AgC₂O₆Pb (C2/c) by DFT-r2SCAN => m*h,a 0.85 m_0, effective mass of holes in the b direction 5.1 m_0, mh* (⊥ ab plane) 20 m_0
Cu₄Si (I4/m) by DFT (LDA) (remark: without LO-TO splitting) => maximum zone-center phonon frequency (no LO-TO splitting) 309 cm-1
nickel selenate (NiSeO₄) (Cmcm), 600 K by r2SCAN+U => lattice contribution to the thermal conductivity 5.2 W m⁻¹ K⁻¹, monoisotopic lattice thermal conductivity 5.3 W m⁻¹ K⁻¹, lattice thermal conductivity at a grain size of 100 nm 4.1 W m⁻¹ K⁻¹, phonon thermal diffusivity Dph 1.6 mm²/s, ρc_v 3.20 MJ/(m³ K), heat-capacity-weighted mean anharmonic linewidth relative to frequency (%) 3.6
inverse perovskite Ba₃GeO (Pnma) by r2SCAN+SOC (remark: The undoped crystal's own electrons and holes change the coefficient by 10 μV/K or more up to 10¹⁹ per cm³ at 600 K and up to 10²⁰ at 900 K, and the second set's often at heavier doping and lower temperature too. Those values hang on the gap, and on giving electrons and holes the same relaxation time. r2SCAN usually makes a gap too narrow. HSE06 gives these bands a gap of 0.57 eV) => undoped electrical conductivity over relaxation time along the a axis at 300 K 0.00033 ×10¹⁸ per Ω m s, undoped electrical conductivity over relaxation time along the a axis at 600 K 0.078 ×10¹⁸ per Ω m s, undoped electrical conductivity over relaxation time along the a axis at 900 K 0.66 ×10¹⁸ per Ω m s, intrinsic b-axis conductivity per unit relaxation time (σb/τ) at T = 300 K 0.00056 ×10¹⁸ per Ω m s, intrinsic b-axis conductivity per unit relaxation time (σb/τ) at T = 600 K 0.11 ×10¹⁸ per Ω m s, intrinsic b-axis conductivity per unit relaxation time (σb/τ) at T = 900 K 0.78 ×10¹⁸ per Ω m s
GaS (0001) grown on InS (101) by r2SCAN+rVV10 with HSE06 band edges => valence band offset ΔEv (positive if lower in InS) -0.56 eV, conduction band offset ΔEc (positive if lower in InS) -0.17 eV
RbRa2IrO6 (P21/c) by DFT-HSE06 => calculated smallest valence-to-conduction band separation at the same k-point 1.15 eV
Ga₂RhTi₃ (P4/mmm) by DFT-r2SCAN => bulk elastic modulus 142 GPa
ordered NbTe₀.₅Se₁.₅ (P3m1) by r2SCAN+rVV10 => C11 137 GPa, C12 45.6 GPa, C13 12.1 GPa, C33 40.2 GPa, C44 11.6 GPa, C14 -0.9 GPa
KAlTe2 (I4/mcm), electrons by r2SCAN+SOC => Seebeck coefficient at 600 K and a carrier concentration of 1e+18 cm⁻³ -459 μV/K, Seebeck coefficient at 600 K and a carrier concentration of 1e+19 cm⁻³ -267 μV/K, Seebeck coefficient at 600 K and a carrier concentration of 1e+20 cm⁻³ -119 μV/K, Seebeck coefficient at 600 K and a carrier concentration of 1e+21 cm⁻³ -66 μV/K
Au₄Co₄Hf₇Ti (Cm) by DFT-r2SCAN => ΔHf -0.4 eV per atom
Hf4BN2 (Cmcm) by DFT-r2SCAN => nearest-neighbour Hf–N distance 2.21 Å, nearest-neighbour Hf–B distance 2.38 Å
UCoAl (P-62m) by DFT-PBEsol => a 6.441 Å, c lattice constant 3.984 Å, mass density 11.28 g/cc, average distance from each atom to its closest neighbor 2.587 Å, shortest bond length from Al to its first coordination sphere 2.506 Å, longest Al–neighbour distance in the first coordination sphere 3.102 Å [experiment: a = 6.686, c = 3.966 Å]